According to r2SCAN meta-GGA, BaGeV2O8 (C2/m) has a C44 of 39.8 GPa, a C55 of 30.7 GPa, a C66 of 38.6 GPa, a C15 of -20.1 GPa, a C25 of -9.9 GPa and a C35 of -8.3 GPa.

At the r2SCAN+rVV10 level, C1 La8 N3 (C2/m) shows a magnetization of 0.070 T and a Fermi-level spin polarization of -10 %.

At the MACE-MPA-0 (machine-learned potential) level, Co1 Rh5 (P3̄m1) (+1% biaxial strain in the (0001) plane, other dimensions held) shows an E_strain of 5.511 meV atom⁻¹ and an average in-plane stress (tensile positive) of 6.196 GPa.

According to r2SCAN+rVV10 with HSE06 band edges, a Cu₂SiSe₃(010)/AgCl(110) heterostructure has a valence band offset ΔE_v (positive if lower in the substrate) of 1.78 eV and a conduction band offset ΔE_c (positive if lower in the substrate) of 0.84 eV.

According to r2SCAN+rVV10, Sn1 Te3 Y4(101) (I4/mmm) (terminated by a half layer of YTe, with YTe and YSn beneath) has a work function φ of 3.0 eV.

According to r2SCAN+rVV10, Ag1 Br1 H3 N1 (P2₁/m) has a C46 of 0.6 GPa.

According to r2SCAN-L, Li7 O6 Ta1 (R3) has a directional harmonic mean hole mass ⟨1/m_h*⟩⁻¹ of 1.261 m_e.

At the HSE06 hybrid DFT level, the (110) surface of NbPd3Zn2 (P4/mmm) (8.0 Å film) shows a work function φ of 4.3 eV.

At the HSE06 hybrid DFT level, Ag2 Mo1 O4 (Fd3̄m) shows a computed smallest direct band-gap energy E_g,dir of 3.60 eV. Experiment gives it an optical gap of 3.38 eV (the highest of five samples, the lowest being 3.30 eV, at an unstated temperature, by diffuse reflectance, on a powder).

At the DFT (PBEsol) level, B2 Bi1 K1 O6 (R3̄) shows a shear modulus (VRH average) of 28.67 GPa, a Young's modulus (Voigt–Reuss–Hill average) of 72.54 GPa, an elastic stiffness c11 of 136.2 GPa, an elastic stiffness c12 of 33.00 GPa and an elastic stiffness c13 of 30.41 GPa.

At the r2SCAN meta-GGA level, a WSi₂/Si(110) stack, with Te segregated at the interface shows an interface energy per unit area of 1.81 J m-2.

According to r2SCAN+SOC, Ag2TeSe2S (Cc) (remark: The undoped crystal's own electrons and holes change the coefficient by 10 μV/K or more up to 10¹⁸ per cm³ at 600 K and up to 10¹⁹ at 900 K, and the second set's often at heavier doping and lower temperature too. Those values hang on the gap, and on giving electrons and holes the same relaxation time. r2SCAN usually makes a gap too narrow. HSE06 gives these bands a gap of 1.24 eV) has a Seebeck coefficient S of the undoped material in its most conductive direction at 600 K of 128 μV/K, a Seebeck coefficient S of the undoped material in its most conductive direction at 900 K of 84 μV/K, a 600 K undoped thermopower along the axis of second-highest σ of -220 μV/K, a 900 K undoped thermopower along the axis of second-highest σ of -83 μV/K, an undoped Seebeck coefficient along the third-best conducting direction at 600 K of -110 μV/K and an undoped Seebeck coefficient along the third-best conducting direction at 900 K of -39 μV/K.